compound, symmetry, functional, remark, result, expt.
film of orthorhombic BaPd(010) on emplectite BiCuS2(001), -, r2SCAN+rVV10 with HSE06 band edges, this method failed a lab check: a barrier's change between two metals on one substrate, hole injection barrier 1.04 eV, -
GaAuY2, Amm2, r2SCAN meta-GGA, "metallic, and in good metals electrons carry most of the heat", "bulk-to-shear modulus ratio 2.06; longitudinal wave speed cL 4.14 km/s; transverse sound velocity 2.25 km/s; mean sound velocity vm 2.51 km/s; Debye temperature θD 259 K; κph,min 0.58 W/(m·K)", -
MgCa2SiF2, P63/mmc, "HSE06, on the structure from r2SCAN, of the electrons alone, at long wavelengths", -, HSE06 refractive index 2.460; HSE06-calculated refractive-index anisotropy Δn 0.629, -
CuPt4Sr2As3, P-4m2, r2SCAN meta-GGA, -, bare conduction-electron plasma energy Ep 4.17 eV; minimum Drude plasma frequency over polarization directions 3.31 eV; lowest plasmon excitation energy 13.71 eV; percentage of solar radiation absorbed by an opaque slab 49 %; visible light transmittance of a 10 nm film 34 %; hyperbolic bandwidth 0.00 eV, -
PuTlH2Br8, P-1, r2SCAN+rVV10, -, cell volume per atom 31.2 Å³/atom, -
orthorhombic Ge2ON2(110)/monoclinic InGa3N4(010) [wurtzite (11-20)], -, r2SCAN+rVV10, -, W_sep 2.56 J m-2; minimum interfacial distance 1.85 Å; interface dipole potential 0.44 eV, -
ordered ScMg2.5Zn0.5, Amm2, r2SCAN meta-GGA, -, cell volume per atom 21.4 Å³/atom, -
ordered InSb0.5As0.5, P-4m2, Boltzmann equation in r2SCAN+rVV10, without scattering by electrons, "κL,max/κL,min at room temperature (r2SCAN, BTE) 1.12; smallest eigenvalue of the κL tensor at room temperature (r2SCAN-BTE) 11.48 W/(m·K); isotropically averaged lattice contribution to the thermal conductivity at room temperature (vdW-corrected r2SCAN) 12.4 W/(m·K)", -
NaCd4As3, R-3m, SOGGA, -, DOS within ~0.2 eV of EF 0.041 states/eV per atom, -
Ag8TeSe6, Pmn21, HSE06 hybrid DFT, -, theoretical Eg 0.30 eV, -
rhodochrosite (manganese carbonate), R-3c, PBE0, -, G (polycrystalline average) 46.5 GPa; isotropic Young's modulus 122 GPa; isotropic Poisson's ratio 0.311; single-crystal elastic constant C11 212 GPa; single-crystal elastic constant C12 90.3 GPa; single-crystal elastic constant C13 70.7 GPa, "C11 = 224 GPa (Brillouin scattering), C12 = 93 GPa (Brillouin scattering), C13 = 76 GPa (Brillouin scattering)"
InCuPdBa, R3m, r2SCAN meta-GGA, -, shortest Pd–In distance 2.69 Å; shortest Cu–In distance 2.70 Å; shortest Ba–Cu distance 3.13 Å, -
BaBiAlSe4, P21/m, r2SCAN+rVV10, -, energy above hull (E_hull) 75 meV atom⁻¹; cohesive energy 3.96 eV per atom; ρ 5.68 g/cc; spin-orbit-corrected formation energy per atom -1.163 eV per atom, -
AgAl(SO4)2, C2/m, r2SCAN meta-GGA, -, energy above hull (E_hull) 5 meV atom⁻¹; cohesive energy 4.63 eV per atom; ρ 3.75 g/cc, -
"NiSi contact to Si(100), with Zr segregated at the interface", -, r2SCAN with HSE06 band edges, this method failed its lab check, electron injection barrier 0.43 eV; hole injection barrier 0.69 eV, -
MnPbLiO4, Imma, r2SCAN+U, -, energy above hull (E_hull) 125 meV atom⁻¹; ρ 6.35 g/cc; spin-orbit-corrected formation energy per atom -1.617 eV per atom, -